| Compound | Symmetry | System | Method | Remark | Result | lab value |
|---|---|---|---|---|---|---|
| B2 caesium bromide | - | - | HSE06 | - | calculated band gap 5.78 eV | band gap = 7.3 eV |
| MnS₆F₂ | C2/m | freestanding sheet, thickness 1 layer | HSE06+D3 | not the ground state | largest spin moment on one atom 4.614 μB | - |
| LaScPd₂ | P4/mmm | - | r²SCAN | metallic, and in good metals electrons carry most of the heat | bulk over shear modulus 4.10; longitudinal sound speed 3.92 km/s; transverse sound speed 1.68 km/s; mean sound speed 1.90 km/s; Debye temperature 205 K; minimum lattice thermal conductivity 0.53 W/(m K) | - |
| BiSbSe₃ | Pmn2₁ | - | r2SCAN+D3(BJ) | - | mean distance from Bi to its 3 nearest neighbours 2.794 Å | - |
| C15 PrPt₂ | - | - | vdW-DF2 | - | volume 22.0 Å³/atom | volume = 19.09 Å³/atom (diffraction) |
| Cd₂GeP₄ | Pnma | p-type carriers | HSE06 + SOC | - | highest power factor over relaxation time (300 K) 6.9 ×10¹⁰ W/(m K² s); highest power factor over relaxation time (600 K) 20 ×10¹⁰ W/(m K² s); highest power factor over relaxation time (900 K) 37 ×10¹⁰ W/(m K² s) | - |
| Sr₂CaPd₄In₃ | P4̄m2 | - | r²SCAN | - | electrons per atom (filled shells, Pd 4d) 9.5; band centre from the Fermi level (filled shells, Pd 4d) -2.96 eV; electrons per atom (filled shells, In 5s) 1.4; band centre from the Fermi level (filled shells, In 5s) -5.63 eV; electrons per atom (filled shells, In 5p) 2.4; band centre from the Fermi level (filled shells, In 5p) -2.22 eV | - |
| Pt₂SnSe₆ | C2/m | at 300 kelvin | r2SCAN+rVV10 | - | lattice thermal conductivity (a) 2.5 W/(m K); lattice thermal conductivity (b) 32 W/(m K); lattice thermal conductivity (c) 18 W/(m K) | - |